r2SCAN+rVV10 gives CuO (space group P42/mmc, No. 131) a volume of 10.7 Å³/atom. Experimentally, CuO (C2/c) has a volume of 10.13 Å³/atom (diffraction).
GGA-PBEsol gives AlMg2Ca3 (space group P4/mmm, No. 123) a volume of 28.2 Å³/atom.
GGA-PBEsol gives VTi3C2P2 (space group P-6m2, No. 187) (P-6m2 atomic arrangement with 15% mixed pairs) a volume of 11.8 Å³/atom.
GGA-PBEsol gives Ag5Au3 (space group P2/m) a volume of 16.8 Å³/atom.
MACE-MPA-0 (machine-learned potential) predicts that Fe2Mn2YLaP4 (space group C222, No. 21) has a volume of 14.8 Å³/atom.
PET-MAD-S 1.6 (machine-learned potential) gives Li5Cl4F (space group R-3m) a volume of 15.0 Å³/atom.
r2SCAN+rVV10 predicts that C13H14BrNO2S2 (space group P-1, No. 2) has a volume of 10.6 Å³/atom.
GGA-PBEsol gives HgBaS2 (space group R-3m, No. 166) a volume of 37.8 Å³/atom. In the lab, HgBaS2 (Pmc21) shows a volume of 27.86 Å³/atom (296 K, diffraction).